{"formula": "CoIr3", "sg": "I4/mmm", "case": "(001) surface, ending in CoIr over 2 Ir", "xc": "r2SCAN", "work function [eV]": 5.22}
{"formula": "trigonal Ru₂AgCu₅", "sg": "P3m1, no. 156", "case": "ε_[0001] = -1.5%, uniaxial", "xc": "PBEsol", "reflectance at 589 nm [%]": 66.98, "refractive index at 589 nm": 2.459, "extinction coefficient at 589 nm": 4.222, "refractive index at 193 nm": 1.126, "extinction coefficient at 193 nm": 1.831}
{"formula": "orthorhombic K₂SnO₂", "sg": "P2₁2₁2₁, no. 19", "case": "electron transport", "xc": "HSE06 + spin-orbit coupling", "Seebeck coefficient at 900 K (doping 1e+18 per cm³) [μV/K]": -747, "Seebeck coefficient at 900 K (doping 1e+19 per cm³) [μV/K]": -549, "Seebeck coefficient at 900 K (doping 1e+20 per cm³) [μV/K]": -351, "Seebeck coefficient at 900 K (doping 1e+21 per cm³) [μV/K]": -158}
{"formula": "hexagonal YCo₅", "sg": "P6/mmm, no. 191", "case": "+2.25% shear deformation between [11-20] and [1-100]", "xc": "PBEsol", "mean distance to the nearest neighbour [Å]": 2.451, "shortest distance from Co to its first shell of neighbours [Å]": 2.375, "longest distance from Co to its first shell of neighbours [Å]": 2.438}
{"formula": "kesterite Cu₂ZnSnSe₄", "case": "H interstitial (Hᵢ), at the chemical potential limit most favorable to the defect", "xc": "r2SCAN with HSE06 band edges", "formation energy with Fermi level at valence band top (charge +1) [eV]": 1.16, "formation energy with Fermi level at valence band top (charge 0) [eV]": 1.93, "formation energy with Fermi level at valence band top (charge -1) [eV]": 2.81}
{"formula": "orthorhombic MgTi", "sg": "Cmme, no. 67", "xc": "PBEsol+DMFT", "largest lasting moment of a d shell in the paramagnet [μB]": 0.142, "largest instantaneous moment of a d shell [μB]": 1.712, "mass enhancement of the quasiparticles": 1.181}
{"formula": "rhombohedral MoPd₄", "sg": "R-3m, no. 166", "case": "-1.5% (0001) biaxial strain", "xc": "r2SCAN", "lowest optical phonon at the zone centre (negative if imaginary) [cm⁻¹]": 52.07}
{"formula": "half-Heusler FeZrTe", "xc": "r2SCAN", "energy of formation [eV per atom]": -0.44}
{"formula": "Ba2CaFeO6", "sg": "Fm-3m", "xc": "r2SCAN+U", "plasma frequency [eV]": 1.65, "rms Fermi velocity [×10⁵ m/s]": 1.80, "resistivity times mean free path [×10⁻¹⁶ Ω m²]": 34.4, "spin polarisation of current [%]": -100}
{"formula": "hexagonal Er₃Co₁₁B₄", "sg": "P6/mmm, no. 191", "xc": "r2SCAN", "mean Bader basin volume (Er) [Å³]": 14.0, "mean Bader basin volume (Co) [Å³]": 12.1, "mean Bader basin volume (B) [Å³]": 8.2}
{"formula": "tetragonal BiOI", "sg": "P4/nmm", "xc": "r2SCAN+rVV10", "highest phonon frequency [cm-1]": 497, "highest longitudinal phonon frequency at gamma [cm-1]": 497, "mean phonon frequency [cm-1]": 174, "Debye temperature of the mean phonon frequency [K]": 333, "widest phonon gap [cm-1]": 77, "zero point energy [meV/atom]": 32.3, "measured": "Debye temperature = 146 K (single crystal, calorimetric, relaxation calorimetry)"}
{"formula": "orthorhombic Hf₂TiIrAu₂Al₃", "sg": "Amm2, no. 38", "xc": "r2SCAN", "mean Bader charge (Hf) [e]": 1.74, "mean Bader charge (Ti) [e]": 1.50, "mean Bader charge (Ir) [e]": -4.27, "mean Bader charge (Au) [e]": -2.98, "mean Bader charge (Al) [e]": 1.75}